Ba (Im-3m): theory against experiment

### Entropy at 300 K
| source | value | notes |
|---|---|---|
| measured | 62.5 J/(mol K) | standard entropy, 298.15 K, evaluated compilation |
| measured | 62.3 J/(mol K) | standard entropy, 298 K |
| GGA-PBEsol | 62.59 J/(K mol Ba) | calculated |
| LDA | 62.05 J/(K mol Ba) | calculated |
| r²SCAN | 63.2 J/(K mol Ba) | calculated |
| PET-OMAD-S (machine-learned potential) | 63.05 J/(K mol Ba) | calculated |
| GGA-PBE | 63.42 J/(K mol Ba) | calculated |

### Transverse speed of sound
| source | value | notes |
|---|---|---|
| measured | 1160 m/s, or 1.16 km/s | W type (bcc) |
| r²SCAN | 1.314 km/s | calculated |
| BLYP | 1.17 km/s | calculated |
| PET-MAD-S 1.6 (machine-learned potential) | 1.343 km/s | calculated |
| SCAN | 1.27 km/s | calculated |
| LAK | 1.27 km/s | calculated |
| GGA-PBEsol | 1.272 km/s | calculated |
| optB88-vdW | 1.25 km/s | calculated |
| BEEF-vdW | 1.25 km/s | calculated |
| LDA | 1.24 km/s | calculated |
| AM05 | 1.25 km/s | calculated |
| revPBE | 1.24 km/s | calculated |
| GGA-PBE | 1.266 km/s | calculated |
| MS2 | 1.27 km/s | calculated |
| revTPSS | 1.27 km/s | calculated |